formula  symmetry  case  functional  volume [Å³/atom]  expt.
AlCdSiN3  P2_1  +1.5% (100) biaxial strain  SevenNet-0 (machine-learned potential)  11.8  -
In7AgLa2  P4mm  -  DFT-r2SCAN  26.7  -
AlGaPd2Sr2  Ibam  -  DFT-r2SCAN  24.1  -
AlGa2SbAs2  Cm  -  BLYP  27.0  -
PdNi3Si2  P4mm  -  mBEEF  11.7  -
C15H14Cl2  P-1  -  r2SCAN+rVV10  10.1  -
Ge2ON2  Cmc21  -  DFT-HSE06  13.9  volume = 13.68 Å³/atom (diffraction)
gallium(III) nitride  R3m  -  DFT-PBEsol  11.4  GaN (P63mc): volume = 11.52 Å³/atom (diffraction)